Computed values

Calculations on NiFeO(PO4) (Pnma) with DFT-HSE06 yield a calculated bandgap energy of 3.53 eV. With DFT-HSE06, we obtain for C36H38 (P-1) a calculated bandgap energy of 3.35 eV. With DFT-HSE06, we obtain for Ca6Y2O (Fm-3m) (in the unit cell of Ca6Sc2O) a calculated bandgap energy of 0.00 eV. Calculations on ZnAlAsSe (Cc) with r2SCAN+rVV10 yield a calculated bandgap energy of 2.15 eV. Calculations on WCo2Zn (P4/mmm) (biaxially strained by -0.8% in the (001) plane) with DFT-r2SCAN yield a calculated bandgap energy of 0.00 eV. Calculations on a slab model of the (100) surface of YFe4Ge2 (approximately 7 Å thick, with Si on the outermost Ge sites) with DFT-PBEsol yield a calculated bandgap energy of 0.00 eV. With DFT-r2SCAN, we obtain for Cd8S6SeTe (R3m) (remark: doubtful: the gap is so narrow that the bands may be crossed or inverted) a calculated bandgap energy of 0.12 eV. With WC, we obtain for Ga2AlAs3 (P3m1) a calculated bandgap energy of 0.62 eV. Calculations on Rb6UMo4O18 (C2/c) with DFT-HSE06 yield a calculated bandgap energy of 4.50 eV. Calculations on Li3Ca2OsO6 (C2/m) with DFT-r2SCAN yield a calculated bandgap energy of 1.68 eV. Calculations on Ni6In2C (Fm-3m) with HISS yield a calculated bandgap energy of 0.00 eV. With DFT-HSE06, we obtain for RhNb3(PO4)6 (R3) a calculated bandgap energy of 3.35 eV. Calculations on K2Zn2STe2 (C2/m) with DFT-HSE06 yield a calculated bandgap energy of 2.44 eV. With DFT-HSE06, we obtain for ilmenite-type nickel titanate (remark: doubtful: two programs disagree under PBEsol) a calculated bandgap energy of 4.37 eV. With DFT-r2SCAN, we obtain for Sc2FeCuCo4C2 (I4/mmm) (2 GPa) a calculated bandgap energy of 0.00 eV. With DFT-HSE06, we obtain for Na2TlInBr4 (P2/m) (+3% strain applied along the [100] axis) a calculated bandgap energy of 3.32 eV. With GW (G0W0@HSE06), we obtain for MgSc2SiO6 (R3) a calculated bandgap energy of 7.93 eV. With DFT-HSE06, we obtain for Mg2GeSiN4 (Pmn21) a calculated bandgap energy of 4.00 eV. With DFT-r2SCAN, we obtain for SrY2Rh9 (R-3m) a calculated bandgap energy of 0.00 eV. With DFT-HSE06, we obtain for Cu2NbVO6 (R3) (-4.5% uniaxial strain along [0001]) a calculated bandgap energy of 1.80 eV. With DFT-PBEsol, we obtain for RbMg4P2Bi (P4/mmm) a calculated bandgap energy of 0.56 eV. With DFT-HSE06, we obtain for Zn(AsF6)F (Imma) a calculated bandgap energy of 6.34 eV. With DFT-r2SCAN, we obtain for CsRbSc4Hf6N12 (P2/m) a calculated bandgap energy of 0.00 eV. Calculations on Rb2CaSe2O8 (R-3m) (in the unit cell of Rb2PbSe2O8) with DFT-PBEsol yield a calculated bandgap energy of 3.56 eV. Calculations on Rb2InBiBr4Cl2 (P1) with GW (G0W0@PBE) yield a calculated bandgap energy of 3.04 eV. Calculations on Ti2NbVO8 (P2/m) with DFT-PBEsol yield a calculated bandgap energy of 0.00 eV. Calculations on ordoñezite (zinc antimonate) with GW (G0W0@r2SCAN) yield a calculated bandgap energy of 3.24 eV. In the lab, it shows an optical gap of 3.38 eV (the weak onset of a forbidden direct transition, at an unstated temperature, from a Tauc plot, on a single crystal). Calculations on HfNb4O8 (P63/mmc) with DFT-HSE06 yield a calculated bandgap energy of 1.55 eV. Calculations on NaWSbO6 (Imma) with DFT-HSE06 yield a calculated bandgap energy of 4.35 eV. Calculations on SrHOBr (C2/m) with PBE0-1/3 yield a calculated bandgap energy of 7.13 eV. With r2SCAN+rVV10, we obtain for KCuAuBr6 (P1) a calculated bandgap energy of 0.84 eV. With HISS, we obtain for WMo2S2Se2Te2 (P3m1) a calculated bandgap energy of 0.00 eV.